Computed values

NaNO2 (Imm2)
functional: r²SCAN
powder SHG coefficient: 3.08 pm/V
largest nonlinear optical coefficient d with fundamental and second harmonic polarised in the same direction: 5.13 pm/V
Miller δ: 1.833 pm/V

titanium nickel bismuth antimonide Ti₃Ni₄Bi₂Sb₂ (I4̄2m, No. 121)
functional: r²SCAN
powder SHG coefficient: 89.4 pm/V
largest nonlinear optical coefficient d with fundamental and second harmonic polarised in the same direction: 122 pm/V
Miller δ: 0.010 pm/V

Bi12SiO20 (I23)
functional: r²SCAN
powder SHG coefficient: 4.09 pm/V
largest nonlinear optical coefficient d with fundamental and second harmonic polarised in the same direction: 5.58 pm/V
index of refraction: 2.376
Miller δ: 0.041 pm/V
measured: refractive index 2.54

lutetium yttrium oxide LuY₇O₁₂ (I2₁2₁2₁, No. 24)
functional: r²SCAN
powder SHG coefficient: 0.12 pm/V
largest nonlinear optical coefficient d with fundamental and second harmonic polarised in the same direction: 0.16 pm/V
Miller δ: 0.006 pm/V

KZnBe3F9 (P-6c2)
functional: r²SCAN
powder SHG coefficient: 0.04 pm/V
largest nonlinear optical coefficient d with fundamental and second harmonic polarised in the same direction: 0.06 pm/V
Miller δ: 0.068 pm/V

silver zinc aluminum sulfide AgZn₂AlS₄ (I4̄2m, No. 121)
functional: r²SCAN
powder SHG coefficient: 6.10 pm/V
largest nonlinear optical coefficient d with fundamental and second harmonic polarised in the same direction: 8.33 pm/V
Miller δ: 0.071 pm/V

ordered Cd₀.₈₇₅Zn₀.₁₂₅Te (F4̄3m, No. 216)
functional: r²SCAN
powder SHG coefficient: 56.6 pm/V
largest nonlinear optical coefficient d with fundamental and second harmonic polarised in the same direction: 77.3 pm/V
index of refraction: 2.749
Miller δ: 0.201 pm/V

silver copper tantalum telluride Ag₂CuTaTe₄ (P4̄2m, No. 111)
functional: r²SCAN
powder SHG coefficient: 9.05 pm/V
largest nonlinear optical coefficient d with fundamental and second harmonic polarised in the same direction: 12.4 pm/V
Miller δ: 0.034 pm/V

Ag5SbS4 (Cmc21)
functional: r²SCAN
powder SHG coefficient: 21.7 pm/V
largest nonlinear optical coefficient d with fundamental and second harmonic polarised in the same direction: 33.4 pm/V
Miller δ: 0.047 pm/V

Ba1 Ca1 O6 Sr1 W1 (Cm, No. 8)
functional: r²SCAN
powder SHG coefficient: 0.84 pm/V
largest nonlinear optical coefficient d with fundamental and second harmonic polarised in the same direction: 1.16 pm/V
Miller δ: 0.029 pm/V

K3Ta3O6(BO3)2 (P-62m)
functional: r²SCAN
powder SHG coefficient: 0.61 pm/V
largest nonlinear optical coefficient d with fundamental and second harmonic polarised in the same direction: 0.88 pm/V
Miller δ: 0.026 pm/V

In2 Se2 Te2 Zn1 (C2, No. 5)
functional: r²SCAN
powder SHG coefficient: 61.8 pm/V
largest nonlinear optical coefficient d with fundamental and second harmonic polarised in the same direction: 104 pm/V
Miller δ: 0.189 pm/V

B1 O4 V1 (I4̄, No. 82)
functional: r²SCAN
powder SHG coefficient: 6.73 pm/V
largest nonlinear optical coefficient d with fundamental and second harmonic polarised in the same direction: 9.20 pm/V
Miller δ: 0.472 pm/V

calcium magnesium nickel hydride CaMgNiH₄ (P2₁3, No. 198)
functional: r²SCAN
powder SHG coefficient: 17.2 pm/V
largest nonlinear optical coefficient d with fundamental and second harmonic polarised in the same direction: 23.6 pm/V
index of refraction: 2.546
Miller δ: 0.105 pm/V

Hf7ZrO16 (I-4m2)
functional: r²SCAN
powder SHG coefficient: 0.20 pm/V
largest nonlinear optical coefficient d with fundamental and second harmonic polarised in the same direction: 0.28 pm/V
Miller δ: 0.004 pm/V

Ag2 Ga2 S1 Te3 (C2, No. 5)
functional: r²SCAN
powder SHG coefficient: 83.5 pm/V
largest nonlinear optical coefficient d with fundamental and second harmonic polarised in the same direction: 116 pm/V
Miller δ: 0.164 pm/V